trigonal TiMo$_{3}$Se$_{2}$Te$_{6}$ (P3m1, no. 156), under uniaxial strain of -1% in the [1$\bar{1}$00] direction / r²SCAN+rVV10 / lowest optical phonon at the zone centre (negative if imaginary) 14.32 cm⁻¹
trigonal ZrNbS$_{3}$Te (P3m1, no. 156) / r²SCAN+rVV10 / lowest optical phonon at the zone centre (negative if imaginary) 21.30 cm⁻¹
monoclinic CaNb$_{2}$O$_{6}$ (C2/m, no. 12) / PBEsol / lowest optical phonon at the zone centre (negative if imaginary) 139.8 cm⁻¹ / mean electronic relative permittivity 4.289 / mean lattice thermal conductivity at 300 K 5.803 W/(m K) / mean lattice thermal conductivity at 300 K with a single isotope of each element 5.815 W/(m K) / long-wavelength refractive index (mean over directions) 2.071 [experiment: CaNb2O6 (Pbcn): refractive index = 2.07 (along a, alpha index)]
trigonal HfPt$_{2}$O$_{6}$ (P$\bar{3}$1m, no. 162) / PBEsol / lowest optical phonon at the zone centre (negative if imaginary) 154.9 cm⁻¹ / mean electronic relative permittivity 8.055 / mean lattice thermal conductivity at 300 K 30.15 W/(m K) / lattice thermal conductivity across the c axis at 300 K 34.12 W/(m K) / lattice thermal conductivity along the c axis at 300 K 22.21 W/(m K) / mean lattice thermal conductivity at 300 K with a single isotope of each element 30.45 W/(m K)
Ti4NiAg (P4/mmm), on the lattice of Ti4NiCu / r²SCAN / lowest optical phonon at the zone centre (negative if imaginary) 110.4 cm⁻¹
CaAg2P (Cm) / HISS / lowest optical phonon at the zone centre (negative if imaginary) 55.64 cm⁻¹
orthorhombic Ag$_{3}$BrI$_{2}$ (Imm2, no. 44) / GFN1-xTB (tight binding) / lowest optical phonon at the zone centre (negative if imaginary) 36.94 cm⁻¹
hexagonal CsLiTe (P$\bar{6}$m2, no. 187) / MACE-MPA-0 (machine-learned potential) / lowest optical phonon at the zone centre (negative if imaginary) 56.15 cm⁻¹